DFT results

Task: estimate the DFT (r2SCAN) result for ScTi3Rh4 (space group P4/mmm).
Answer: interband part of Im ε(ω) at a photon energy of 0.5 eV 41, interband part of Im ε(ω) at a photon energy of 0.75 eV 31, interband part of Im ε(ω) at a photon energy of 1 eV 26, interband part of Im ε(ω) at a photon energy of 1.25 eV 28, interband part of Im ε(ω) at a photon energy of 1.5 eV 22 and interband part of Im ε(ω) at a photon energy of 2 eV 15

Task: estimate the DFT (r2SCAN) result for Cu2Ag2Zn3 (space group C2/m).
Answer: enthalpy of formation -0.02 eV atom⁻¹

Task: estimate the DFT (r2SCAN) result for Ta6W5Rh (space group Immm).
Answer: maximum ρλ over the transport axes 13.1 ×10⁻¹⁶ Ω m²

Q: What does r²SCAN+rVV10 give for MgCd2Se3 (space group Imm2)?
A: The C44 is 22.7 GPa, the C55 is 22.7 GPa and the C66 is 8.5 GPa.

Task: estimate the r²SCAN+D3(BJ)-ATM result for Ca2In2S5 (space group P-3m1) (-0.8% (0001) biaxial strain).
Answer: strain energy 1.015 meV per atom and mean in-plane stress (negative in compression) -0.821 GPa

Q: What does DFT (r2SCAN) give for KCu(CO3)F (space group Pmc21)?
A: The atomic volume is 12.8 Å³ per atom.
Measurements on it find a volume of 12.87 Å³/atom (diffraction).

Q: What does DFT (r2SCAN) give for Ti3NiIr2Al3 (space group P-62m)?
A: The 3p orbital population per Al atom (occupied states) is 2.5 and the aluminum 3p band centre (filled states only, Fermi level at zero) is -3.39 eV.

Q: What does DFT (r2SCAN) give for MgPd7As2 (space group I4/mmm)?
A: The Bader partial charge averaged over Mg sites is 1.62 e, the Bader partial charge averaged over Pd sites is -0.28 e and the Bader partial charge averaged over As sites is 0.17 e.

Task: estimate the r²SCAN+U+rVV10 result for CuClF (space group Pmmn).
Answer: dNN(Cu–F) 2.04 Å and dNN(Cu–Cl) 2.22 Å

Task: estimate the DFT (r2SCAN) result for Ca3Pd2Ag3 (space group P-62m).
Answer: Bader partial charge averaged over Ca sites 1.38 e, Bader partial charge averaged over Pd sites -1.16 e and Bader partial charge averaged over Ag sites -0.60 e

Q: What does r²SCAN with HSE06 band edges give for an aluminum dopant on a hafnium site (Al(Hf)) in CuScHfSe4 (space group Imma) (under the most favorable growth conditions for the defect)?
A: The ΔEf(q = 0) with the Fermi energy at the VBM is 0.87 eV and the ΔEf(q = -1) with the Fermi energy at the VBM is 0.88 eV.

Task: estimate the DFT (r2SCAN) result for Fe2In2Th4AsPO10 (space group P4mm).
Answer: max. atomic moment 2.55 μ_B, μ0M 0.00 T, Fermi-level spin polarization magnitude 0.00 % and energy gain of the FM state over the most stable alternative spin configuration -212 meV per magnetic atom

Q: What does DFT (r2SCAN) give for La5Ge2As (space group I4/mcm)?
A: The La 5d partial density of states at the Fermi level per eV per La atom is 0.81, the La 4f partial density of states at the Fermi level per eV per La atom is 0.078, the Ge 4s partial density of states at the Fermi level per eV per Ge atom is 0.011, the Ge 4p partial density of states at the Fermi level per eV per Ge atom is 0.14, the As 4s partial density of states at the Fermi level per eV per As atom is 0.011 and the As 4p partial density of states at the Fermi level per eV per As atom is 0.088.

Q: What does DFT-PBEsol give for Mn2CoSn (space group F-43m) (-1% (111) biaxial strain) (remark: doubtful: a reported test of magnetic order or of stability may not show what is said of it)?
A: The net magnetization is 0.75 μ_B/atom.
In experiments on unstrained Mn2CoSn (F-43m), the saturation moment per atom is 0.745 μB (polycrystal, 5 K, SQUID).

Q: What does DFT (r2SCAN) give for Zr6VSb2 (space group P-62m)?
A: The density ρ is 7.06 g/cm³.

Q: What does r²SCAN+rVV10 give for Cs8Cu16PtV7Se32 (space group P1)?
A: The density ρ is 5.18 g/cm³, the ΔE vs. competing phases is 35 meV per atom and the atomization energy per atom is 3.90 eV atom⁻¹.

Q: What does DFT (r2SCAN) give for the (110) face of UNi4Sn (space group F-43m) (half a layer of Ni termination above UNi2Sn)?
A: The m_loc of the uppermost U sites is 1.97 μ_B.

Q: What does r²SCAN+rVV10 give for CsMnO4 (cesium permanganate) (space group Pnma)?
A: The net magnetization is 0.00 μ_B/atom.

Q: What does r²SCAN + SOC give for electrons in AgHgSbSe2 (space group P21/m) (remark: The undoped crystal's own electrons and holes change the coefficient by 10 μV/K or more up to 10¹⁸ per cm³ at 300 K, up to 10¹⁹ at 600 K and up to 10²⁰ at 900 K, and the second set's often at heavier doping and lower temperature too. Those values hang on the gap, and on giving electrons and holes the same relaxation time. r2SCAN usually makes a gap too narrow. HSE06 gives these bands a gap of 0.33 eV)?
A: The (S²σ/τ)_max at T = 300 K is 52 ×10¹⁰ W/(m K² s), the (S²σ/τ)_max at T = 600 K is 88 ×10¹⁰ W/(m K² s) and the (S²σ/τ)_max at T = 900 K is 110 ×10¹⁰ W/(m K² s).

Task: estimate the strained cells' levels (r²SCAN, without spin-orbit coupling) result for Heusler Fe2TiSi (temperature: 900, bands: hse06, carriers: holes, doping: 19).
Answer: valence-band deformation potential 1.6 eV

Task: estimate the SCAN+rVV10 result for TaVPt2Se8 (space group P-1).
Answer: net magnetization 0.17 μ_B/atom

Task: estimate the r²SCAN, from the Fermi surface result for MgGa3 (space group Pm-3m).
Answer: average Drude plasma frequency 9.71 eV

Q: What does r²SCAN+rVV10 give for NaInSeS (space group I212121)?
A: The dNN(In–S) is 2.47 Å, the dNN(In–Se) is 2.58 Å and the dNN(Na–S) is 2.77 Å.

Q: What does rVV10 give for ordered Mo0.5W0.5S3 (space group P4cc)?
A: The electron effective mass is 0.41 m0.